{"compound": "zinc-blende GeSi", "system": "nearest-neighbor H_i–V_Si pair, ordered alloy phase", "method": "HSE", "(+/0) charge transition level above the VBM [eV]": 0.10, "(+/0) charge transition level below the CBM [eV]": 1.00, "(0/-) charge transition level above the VBM [eV]": 0.44, "(0/-) charge transition level below the CBM [eV]": 0.65, "(-/2-) charge transition level above the VBM [eV]": 0.84, "(-/2-) charge transition level below the CBM [eV]": 0.25}
{"compound": "Ca5GeP2", "space_group": "Pbcm, orthorhombic", "method": "r²SCAN", "D_calc [g cm⁻³]": 2.53, "ΔE vs. competing phases [meV per atom]": 48, "cohesive energy (E_coh) [eV/atom]": 3.69}
{"compound": "Cl2F2RbSb", "space_group": "P2/c, monoclinic", "method": "HSE", "theoretical electronic band gap [eV]": 4.6}
{"compound": "(010) CuNi3SbSn2 surface", "space_group": "Cm, monoclinic", "system": "8.0-Å-thick slab", "method": "HSE", "average DOS within approximately ±0.2 eV of the Fermi level [states/eV per atom]": 0.421}
{"compound": "BaGa2GeMn", "space_group": "P4/mmm, tetragonal", "method": "N12", "enthalpy of formation [eV/atom]": -0.4}
{"compound": "FrHS3", "space_group": "P2_1, monoclinic", "method": "r²SCAN+rVV10 shifted to the HSE06 gap", "photon energy hν at the 1 per micron onset of direct absorption [eV]": 3.06, "theoretical optical absorption onset relative to Eg [eV]": 0.25, "photon energy hν at the 10 per micron onset of direct absorption [eV]": 3.42, "direct contribution to the absorption coefficient at 589 nm [per μm]": 0.00, "maximum theoretical PV efficiency for a 0.5-micrometer-thick absorber (direct absorption only) [%]": 3.6}
{"compound": "AsMn3Po2", "space_group": "I4/mmm, tetragonal", "method": "HSE", "theoretical Eg (direct) [eV]": 1.06}
{"compound": "FeLa4S10Sb2", "space_group": "Pbcm, orthorhombic", "system": "r2SCAN-optimized structure", "method": "PBE0", "theoretical Eg (direct) [eV]": 2.73}
{"compound": "Ag2AsMg2O6", "space_group": "C2/m, monoclinic", "method": "r²SCAN", "shear modulus G [GPa]": 38.8, "tensile modulus [GPa]": 101, "Poisson's ratio": 0.31, "D_calc [g cm⁻³]": 5.41, "bulk modulus B [GPa]": 68.1, "Ranganathan–Ostoja-Starzewski anisotropy index": 11}
{"compound": "Ba3S4Sn", "space_group": "Pmm2, orthorhombic", "method": "r²SCAN+rVV10 and r²SCAN", "elastic stiffness constant C44 [GPa]": 4.4, "elastic stiffness constant C55 [GPa]": 41.9, "elastic stiffness constant C66 [GPa]": 17.7}
{"compound": "C8H12F6N3P", "space_group": "P-1, triclinic", "method": "r²SCAN+rVV10", "energy above hull (E_hull) [meV per atom]": 169, "cohesive energy (E_coh) [eV/atom]": 4.53, "D_calc [g cm⁻³]": 1.76}
{"compound": "(100) BiCuOSe surface", "space_group": "P4/nmm, tetragonal", "system": "terminated by BiCuOSe over BiCuOSe, from the bulk band edges", "method": "r²SCAN", "surface EA [eV]": 3.7}
{"compound": "cubic CaF2", "system": "nearest-neighbor V_F–V_Ca pair", "method": "HSE", "remark": "the host may rearrange around v_Ca–v_F(+1)", "total spin moment for q = +1 [Bohr magnetons]": 0}
{"compound": "VNb2", "space_group": "P-3m1", "method": "PET-OMat-S (machine-learned potential)", "volume per atom [Å³ per atom]": 17}
{"compound": "A15 V3Si", "space_group": "Pm-3n", "measured": "volume 13.24 Å³/atom (diffraction)", "method": "r²SCAN", "volume per atom [Å³ per atom]": 13}
{"compound": "Mn2Ga5", "space_group": "P4/mbm", "system": "Ga and Mn on each other's sites, charge: 0", "method": "r²SCAN", "formation energy of a close antisite pair [eV]": 1.65}
{"compound": "ZrRuP", "space_group": "Pnma", "method": "r²SCAN", "mean force-constant self-term for Zr [N/m]": 172, "mean force-constant self-term for Ru [N/m]": 189, "mean force-constant self-term for P [N/m]": 189}
{"compound": "HfMoSi4Ti4", "space_group": "P4/m, tetragonal", "method": "MACE-MPA-0 (machine-learned potential)", "enthalpy of formation [eV/atom]": -0.7}
{"compound": "Ba2F2O9Ti4", "space_group": "C2/m, monoclinic", "method": "r²SCAN", "elastic stiffness constant C11 [GPa]": 216, "elastic stiffness constant C12 [GPa]": 102, "elastic stiffness constant C13 [GPa]": 84.7, "elastic stiffness constant C22 [GPa]": 272, "elastic stiffness constant C23 [GPa]": 104, "elastic stiffness constant C33 [GPa]": 178}
{"compound": "AgF", "space_group": "P6_3/mmc, hexagonal", "system": "(0001) in-plane biaxial strain of +1.2%", "method": "HSE", "remark": "doubtful: it relaxed to a cell whose proportions differ from the given one's by over 8%", "softest optical mode frequency at q = 0 (negative if unstable) [cm⁻¹]": 59.23}
{"compound": "BaCu2P2", "space_group": "I4/mmm, tetragonal", "method": "r²SCAN", "shear modulus G [GPa]": 37.8, "tensile modulus [GPa]": 96.4, "Poisson's ratio": 0.28, "D_calc [g cm⁻³]": 5.63, "bulk modulus B [GPa]": 70.6, "Ranganathan–Ostoja-Starzewski anisotropy index": 1.2}
{"compound": "AsBiSe3", "space_group": "R3m, rhombohedral", "system": "2D sheet, 1-layer slab", "method": "r²SCAN+rVV10", "cleaving energy [J m-2]": 0.3}
{"compound": "AlCuS4Zn2", "space_group": "I-42m, tetragonal", "method": "HSE", "theoretical electronic band gap [eV]": 3.1}
{"compound": "Ba2(C2O4)(O2)", "space_group": "C2/m", "method": "DD-r²SCANH with spin-orbit coupling", "offset of the lowest direct gap above the band gap computed with DD-r²SCANH [eV]": 0.31}
{"compound": "NpTaO4", "space_group": "P2/c", "method": "HSE", "theoretical Eg (direct) [eV]": 2.25}
{"compound": "Mg2MnReN4", "space_group": "I-42m", "method": "HSE", "theoretical electronic band gap [eV]": 0.6}
{"compound": "Ir6O19Sr4", "space_group": "I23, cubic", "method": "r²SCAN", "volume per atom [Å³ per atom]": 14}
{"compound": "InO4Pd2", "space_group": "I4_1/a, tetragonal", "method": "HSE", "theoretical electronic band gap [eV]": 0.0}
{"compound": "K5Te3", "space_group": "I4/m, tetragonal", "method": "r²SCAN+SOC", "remark": "The undoped crystal's own electrons and holes change the coefficient by 10 μV/K or more up to 10¹⁹ per cm³ at 300 K, up to 10²¹ at 600 K and up to 10²¹ at 900 K, and the second set's often at heavier doping and lower temperature too. Those values, of which some even have their sign reversed, hang on the gap, and on giving electrons and holes the same relaxation time. r2SCAN usually makes a gap too narrow. HSE06 gives these bands a gap of 0.75 eV; The holes are so heavy that they may hop rather than move in bands, which the calculation assumes", "intrinsic Seebeck coefficient along the a axis at room temperature [μV/K]": 734, "intrinsic Seebeck coefficient along the a axis at 600 K [μV/K]": 482, "intrinsic Seebeck coefficient along the a axis at 900 K [μV/K]": 401, "Seebeck tensor component Scc at room temperature without doping [μV/K]": -586, "Seebeck tensor component Scc at 600 K without doping [μV/K]": -310, "Seebeck tensor component Scc at 900 K without doping [μV/K]": -214}
{"compound": "Pb5Se4Te", "space_group": "Immm", "system": "(100) surface, 8.7 Å film", "method": "r²SCAN", "specific surface energy [J m-2]": 0.3}
{"compound": "MgN3PZn", "space_group": "Cc, monoclinic", "method": "r²SCAN+rVV10", "compression modulus [GPa]": 182}
{"compound": "β-In0.25Ga1.75O3/β-Al1.5In0.5O3 on β-Al0.5Ga1.5O3(010)", "method": "a dielectric-dependent hybrid+SOC", "CBO (β-Al1.5In0.5O3 − β-In0.25Ga1.75O3) [eV]": 1.05, "theoretical energy gap of β-In0.25Ga1.75O3 [eV]": 4.89, "theoretical energy gap of β-Al1.5In0.5O3 [eV]": 6.15}